DFT results

Task: estimate the rVV10 result for MoSe2Te2Zr (No. 10).
Answer: lowest ω_opt(Γ) (< 0 if imaginary) 68.30 cm-1

Q: What does r²SCAN give for CoInIrTi (No. 216)?
A: The density of states at the Fermi level with spin-orbit coupling is 0.34 per eV per atom.

Q: What does BLYP give for S2Si (No. 33) (ε_biax = +0.75% in the (001) plane)?
A: The calculated lowest direct band-gap energy E_dir is 3.301 eV.

Q: What does r²SCAN give for Ga5Rh6Y (No. 65)?
A: The Y 4d PDOS per atom integrated over occupied states is 2.2, the occupied Y 4d band centre relative to EF is -3.63 eV, the Rh 4d PDOS per atom integrated over occupied states is 8.4, the occupied Rh 4d band centre relative to EF is -2.98 eV, the Ga 4s PDOS per atom integrated over occupied states is 1.0 and the occupied Ga 4s band centre relative to EF is -7.86 eV.

Task: estimate the r²SCAN result for D019 Fe3Ga.
Answer: Fe 3d partial density of states at the Fermi level per eV per Fe atom 0.50, Ga 4s partial density of states at the Fermi level per eV per Ga atom 0.038 and Ga 4p partial density of states at the Fermi level per eV per Ga atom 0.29

Task: estimate the HSE06 result for chalcopyrite As2SnZn.
Answer: calculated min. direct gap 0.76 eV, calculated band gap including spin-orbit coupling 0.64 eV and calculated smallest direct gap including spin–orbit coupling (SOC) 0.64 eV
In experiments on it, the band gap is 0.73 eV and the band gap is 0.7 eV (polycrystal, thermal gap from Arrhenius slope of high-temperature conductivity).

Task: estimate the PBEsol result for alpha′-Ag3In (-0.5% uniaxial deformation along [111]) (remark: doubtful: the k-mesh, or the interpolation on it, may be too coarse).
Answer: lowest ω_opt(Γ) (< 0 if imaginary) 97.14 cm-1

Task: estimate the r²SCAN result for CaInPt2 (No. 194).
Answer: ratio of absorption cross-section to particle volume for a small sphere suspended in water at wavelengths of 400 to 700 nm 25 μm²/μm³ and ratio of absorption cross-section to particle volume for a small sphere suspended in water at wavelengths of 700 to 1350 nm 5.2 μm²/μm³

Task: estimate the r2SCAN with HSE06 band edges result for a H interstitial (H_{i}) in KPt2S3 (No. 166).
Answer: unpaired-electron count n_unp at a net charge of +1 0.00, unpaired-electron count n_unp at a net charge of 0 1 and unpaired-electron count n_unp at a net charge of -1 0.00

Task: estimate the r2SCAN+rVV10 with HSE06 band edges result for a monoclinic SrNb2O6 (101)/hexagonal CdS (10-10) heterostructure.
Answer: VBO (SrNb2O6 − CdS) -1.97 eV and CBO (SrNb2O6 − CdS) 0.35 eV

Q: What does r²SCAN give for Li substituting for Cu (14-fold site) in Cu17In2 (R-3m) (1 in 34)?
A: The substitution energy is -0.5 eV.

Task: estimate the r2SCAN+rVV10 result for cubic SrS (100) deposited on orthorhombic MgB4 (001).
Answer: work of separation (WoS) 1.00 J m-2, shortest film–substrate distance 2.27 Å and interface dipole barrier -1.91 eV

Task: estimate the r²SCAN result for F6Pb2Zn (No. 138).
Answer: average net Bader charge per Pb atom 1.63 e, average net Bader charge per Zn atom 1.51 e and average net Bader charge per F atom -0.79 e

Task: estimate the r2SCAN+rVV10 result for C9H3BCl4F2N2 (No. 2).
Answer: electron effective mass 6.10 mₑ

Task: estimate the r²SCAN result for CaO6Pb2Te (No. 14).
Answer: distance to the convex hull 9 meV/atom, E_coh per atom 4.43 eV per atom, ρ 7.75 g cm⁻³ and DFT+SOC formation energy -1.650 eV per atom
In experiments on CaO6Pb2Te (monoclinic), the density is 7.888 g/cm³ (X-ray density).

Q: What does rVV10 give for BiSb3S4Te2 (Cm) (+2% uniaxial strain along [010], other dimensions held)?
A: The lowest ω_opt(Γ) (< 0 if imaginary) is -43.66 cm-1.